Calculated properties

alpha-magnesium chloride by r2SCAN meta-GGA → V/N 23.3 Å³ per atom; vs experimental value: volume 21.88 Å³/atom (diffraction)
Al₃B₂As₅ (Imm2, orthorhombic), +1.5% (100) biaxial strain by r2SCAN meta-GGA → V/N 19.4 Å³ per atom
Y6CSe2S3 (C2/m) by r2SCAN meta-GGA → V/N 21.6 Å³ per atom
AgPdTe₂ (Pmma, orthorhombic) by r2SCAN meta-GGA → V/N 23.5 Å³ per atom
CrTi₃Se₆ (R3̄, rhombohedral) by r2SCAN meta-GGA → V/N 20.6 Å³ per atom
CaZn₂Ga₂ (I4/mmm, tetragonal) by r2SCAN meta-GGA → V/N 18.8 Å³ per atom
Cs₃P₂Cl₉ (P3̄m1, trigonal) by r2SCAN+rVV10 → V/N 28.7 Å³ per atom
C5H10N2O7P2 (P-1), at 6 GPa by r2SCAN+D4 → V/N 7.6 Å³ per atom; vs experimental value: C5H10N2O7P2 (P-1) at ambient pressure: volume 9.14 Å³/atom (298 K, diffraction)
Pb₃Zn₂S₂Te₃ (Cm, monoclinic) by PET-OMAD-S (machine-learned potential) → V/N 29.7 Å³ per atom
Na₂CaZn₂Se₄ (C2/m, monoclinic) by r2SCAN+rVV10 → V/N 24.1 Å³ per atom
Ba2Ag15Sn2 (R-3m) by r2SCAN meta-GGA → V/N 21.3 Å³ per atom
ScNiSi (P6̄2m, hexagonal) by r2SCAN meta-GGA → V/N 14.6 Å³ per atom; vs experimental value: ScNiSi (Pnma): volume 14.81 Å³/atom (diffraction)
Mn₅Cr₃O₁₆ (Cm, monoclinic) by r2SCAN+U → V/N 10.2 Å³ per atom
rock-salt rubidium hydride (Fm3̄m, cubic) by r2SCAN+rVV10 → V/N 26.3 Å³ per atom; vs experimental value: volume 27.50 Å³/atom (diffraction)
La₂NiPt (Amm2, orthorhombic) by r2SCAN meta-GGA → V/N 24.2 Å³ per atom
silicon disulfide (Pa3̄, cubic) by DFT-LDA → V/N 15.1 Å³ per atom; vs experimental value: SiS2 (I-42d): volume 21.34 Å³/atom (diffraction)
MgIr2Sn (P4/mmm) by r2SCAN meta-GGA → V/N 15.8 Å³ per atom
LaRh2GaAs (P4/nmm) by r2SCAN meta-GGA → V/N 18.5 Å³ per atom
Ta₂WSiC₄ (P3m1, trigonal), -1.6% (0001) biaxial strain by DFT-LDA → V/N 12.3 Å³ per atom
chalcopyrite BeGeP₂ by r2SCAN+rVV10 → V/N 17.4 Å³ per atom
YFeSi (Pnma, orthorhombic) by r2SCAN meta-GGA → V/N 18.0 Å³ per atom
NdCo₃P₂ (Pmmn, orthorhombic) by r2SCAN meta-GGA → V/N 13.7 Å³ per atom
SrRhGa2Al4 (P4/mmm) by DFT (PBEsol) → V/N 18.7 Å³ per atom
Sr₃CaO₄ (Pm3̄m, cubic), +1% [001] uniaxial strain by rigid-ion Morse (force field) → V/N 16.3 Å³ per atom
hcp iron (P6₃/mmc, hexagonal), +3% [11̄00] uniaxial strain by PET-OMat-S (machine-learned potential) → V/N 10.4 Å³ per atom; vs experimental value: unstrained Fe (Im-3m): volume 11.76 Å³/atom (298 K, diffraction)
Ti₂VS₆ (P1̄, triclinic) by r2SCAN+rVV10 → V/N 18.8 Å³ per atom
Mg₄Ni₆Ge₂AsO₁₆ (R3̄m, rhombohedral) by r2SCAN+U → V/N 10.0 Å³ per atom
C16H19BrN2O (P-1) by r2SCAN+rVV10 → V/N 8.7 Å³ per atom
Ba₉Sn₃N₂ (P3̄m1, trigonal) by r2SCAN meta-GGA → V/N 36.6 Å³ per atom
Ag8Os13Te26 (C2/m) by r2SCAN+rVV10 → V/N 22.2 Å³ per atom
Ga5N4P (I-4m2) by r2SCAN meta-GGA → V/N 12.9 Å³ per atom
TiRh₂Al (P4/mmm, tetragonal) by DFT (PBEsol) → V/N 14.0 Å³ per atom